Formula  Space group  System  Functional  Remark  Average volume per atom [A^3/atom]  experimental value
orthorhombic Au3K3Cs4O2  Immm, no. 71  -  r2SCAN  -  36.3  -
tetragonal Zn2ScGe  P4/mmm, no. 123  -  PBEsol  -  15.9  -
CuMgAlTe3  P222  -  r²SCAN+rVV10  -  29.0  -
rhombohedral AlScN2  R-3m, no. 166  -  PBEsol  -  9.7  -
monoclinic Sr2SbAs5  Cm, no. 8  -  PBEsol  -  26.1  -
trigonal Al2ZrSr2BaO9  P-3m1, no. 164  -  r2SCAN  -  12.3  -
CsCaP  P4/nmm  -  LDA  -  32.0  -
FeInWO6  P312  -  r²SCAN+U  -  11.6  -
orthorhombic AlCo8NbTi2  Fmmm, no. 69  +1% (001) biaxial strain  PBEsol  -  11.6  -
hexagonal Ga4Cu6La  P-6m2, no. 187  -  r2SCAN  -  15.3  -
Cr4AlGa  P4/nmm  2 + 2 superlattice  PET-OMat-S (machine-learned potential)  -  12.7  -
Ce3YS4  Pm-3m  -  r2SCAN  -  23.6  -
trigonal VNbI6  P-31m, no. 162  -  rev-vdW-DF2  -  34.7  -
cubic AlDy  Pm-3m, no. 221  -  r2SCAN  -  23.0  -
monoclinic NbIn2O5  P2_1/c, no. 14  -  r2SCAN  -  14.0  -
W3Mo  Pm-3n  -  PBEsol  -  15.9  -
trigonal BiHfLaO6  P312, no. 149  -  HSE06  -  15.0  -
B2 MgSc  -  -  r2SCAN  -  23.2  -
Cu5AgSi  P4/mmm  -  PET-OMat-S (machine-learned potential)  -  13.7  -
tetragonal Ti4BBi2  I4/mcm, no. 140  -  r2SCAN  -  18.5  -
tetragonal MoHf2Te2  I4/mmm, no. 139  -  r²SCAN+rVV10  -  23.3  -
famatinite (Cu3SbS4)  -  -  HSE06+D3  -  18.8  volume 19.55 Å³/atom (diffraction)
ZrCu2Ga  Fm-3m  -  PET-OMAD-S (machine-learned potential)  -  14.5  -
monoclinic Nb2Hf4C3S3  C2/c, no. 15  -  r2SCAN  -  14.5  -
monoclinic CuGa2Se4O12  P2_1/c, no. 14  -  r²SCAN+U+rVV10  -  13.5  -
orthorhombic AgKCO3  Ibca, no. 73  -  r²SCAN+rVV10  -  13.9  volume 14.58 Å³/atom (293 K, diffraction)
orthorhombic Pb4Ge3Sn  Cmm2, no. 35  -  MACE-MPA-0 (machine-learned potential)  doubtful: it relaxed to a cell whose proportions differ from the given one's by over 8%  34.0  -
rhombohedral SnZnAsP  R3m, no. 160  -  r2SCAN  -  24.0  -
tetragonal Pt2NiHf  P4/mmm, no. 123  -  r2SCAN  -  15.0  -
orthorhombic HgCa2O3  Immm, no. 71  -  PBEsol  -  13.7  -
trigonal Zn2Pt3Zr  P-3m1, no. 164  -  r2SCAN  -  15.9  -
Ag2GaBS4  C2  -  PBEsol  doubtful: it relaxed to a cell whose proportions differ from the given one's by over 8%  18.2  -